When trigonal Co3RhRu2 (P3m1, No. 156) is calculated with MACE-MPA-0 (machine-learned potential) (remark: without LO-TO splitting), the highest-frequency Γ mode without LO–TO splitting is 261 cm⁻¹.
We ran DFT (r2SCAN) on tetragonal AuInS4Zn2 (I-42m, No. 121) and found that its density of states effective mass for electrons is 0.14 m_0, its conduction-band effective DOS at room temperature is 1.3e+18 cm^-3, its energy distance from the lowest conduction band to the next is 2.38 eV, its m_h is 0.82 m_0, its valence band DOS mass is 2.0 m_0 and its effective valence band density of states (300 K) is 7.1e+19 cm^-3.
We ran hybrid DFT (HSE06) on monoclinic CaO4V2 (P2_1/m, No. 11) and found that its largest unsigned sphere-projected magnetic moment among vanadium sites is 1.49 μ_B. As measured, CaO4V2 (antiferromagnetic low-temperature phase, P21/c) has an ordered moment of 1.06 μB (for V, neutron powder diffraction).
When monoclinic Er2HfK2Se6 (C2/m, No. 12) is calculated with r²SCAN+rVV10 (remark: 4f levels left out), the calculated smallest valence-to-conduction band separation at the same k-point is 2.38 eV, the bandgap calculated with spin–orbit coupling (SOC) is 1.68 eV and the calculated direct band gap with SOC is 2.32 eV.
We ran DFT (r2SCAN) on orthorhombic CrPTa (Pnma, No. 62) and found that its elastic stiffness C44 is 168 GPa, its elastic stiffness C55 is 130 GPa and its elastic stiffness C66 is 172 GPa.
When tetragonal Ge3La2Rh4Ti (P-4m2, No. 115) is calculated with DFT (r2SCAN), the real part of the dielectric constant at a wavelength of 633 nm is 8.2 and the imaginary part of the dielectric function at 633 nm is 18.
We ran DFT (r2SCAN) on monoclinic Ag2F8GaSr (P2/m, No. 10) and found that its bulk modulus K is 44 GPa.
When InAlSi2S6 (I4/mcm) is calculated with the RPA on formation and cohesion (on r²SCAN's orbitals), the atomisation energy per atom within the random phase approximation (RPA) is 3.98 eV per atom.
When Rb2MgNpS4 (P2/m) is calculated with r²SCAN+rVV10, the V_zz at the Mg nucleus is -0.25 ×10²¹ V/m², the η_Q(Mg) is 0.84, the Mg quadrupolar coupling magnitude is 1.20 MHz and the position of the highest-frequency peak in the magnesium NQR spectrum is 0.325 MHz.
When the (001) surface of monoclinic double perovskite CaMoO6Sr2 (top layer O, then 2 Sr, from the bulk band edges) is calculated with hybrid DFT (HSE06), the surface ionization energy is 5.53 eV.
We ran r²SCAN+rVV10 on monoclinic BiIn2Se4Sn (P2/m, No. 10) and found that its bulk resistivity times mean free path along the axis where the product is largest is 28.0 ×10⁻¹⁶ Ω m².
We ran DFT (PBEsol) on monoclinic ordered Mg0.5Hg0.5SnS2 (P2/m, No. 10) (lattice fixed to that of MgSn2HgSe4) and found that its mean distance to the closest neighbouring atom is 2.826 Å and its mean S-site bond distance (CN = 6) is 2.890 Å.
We ran GAM on Co2Si3 (P-3m1) and found that its E_form is -0.77 eV per atom.
When ScAu (Pm-3m) is calculated with rev-vdW-DF2, the lattice parameter along the a axis is 3.377 Å. Experiment gives it a = 3.369 Å (experimental lattice constant quoted from earlier work).
We ran r²SCAN+rVV10 on orthorhombic SrTe3 (Pnma, No. 62) and found that its distance between nearest tellurium atoms is 2.81 Å and its nearest-neighbour Sr–Te distance is 3.34 Å.
We ran DFT (r2SCAN) on the Nb 3d core level of Nb3Rh (Pm-3n) (reference: niobium, in space group 229) and found that its binding energy relative to the Fermi level is 202.96 eV, its XPS binding energy shift is 0.66 eV, its initial-state contribution to the core-level shift is 0.64 eV and its relaxation contribution to the binding energy shift is 0.02 eV.
When monoclinic CrMoO4 (C2/c, No. 15) is calculated with r²SCAN+U, the Weiss temperature θ_W is 35 K.
When CrZn3 (I4/mmm) is calculated with DFT (r2SCAN), the density of electronic states at ε_F is 0.32 per eV per atom.
We ran rVV10 on trigonal Se4Te2Zr3 (P-3m1, No. 164) and found that its min. optical phonon freq. at Γ (imag. as negative) is 20.51 cm⁻¹.
When cubic CoGeMn2 (F-43m, No. 216) (+1.5% uniaxial strain parallel to [001]) is calculated with hybrid DFT (HSE06), the min. optical phonon freq. at Γ (imag. as negative) is 146.3 cm⁻¹.
When the (001) surface of TaCo2B4 (Immm) (12.4 Å film) is calculated with r²SCAN+rVV10, the electronic density of states near the Fermi level (within about 0.2 eV) is 0.445 states/eV per atom.
We ran DFT (LDA) on tetragonal Ag2CdGeS4 (I-4, No. 82) (biaxial ε_∥ = +2.25%, (001) plane) (remark: without LO-TO splitting) and found that its highest-frequency Γ mode without LO–TO splitting is 359 cm⁻¹.
When orthorhombic CaCdMg2O4 (Cmmm, No. 65) (biaxial ε_∥ = -3%, (001) plane) is calculated with DFT (r2SCAN), the strain energy is 19.78 meV per atom and the half-trace of the in-plane stress tensor (compression negative) is -9.377 GPa.
We ran DFT (r2SCAN) on EuGaTeO6 (P312) and found that its oxygen 2p occupation number per atom is 4.9 and its occupied O 2p band centre relative to the VBM is -2.30 eV.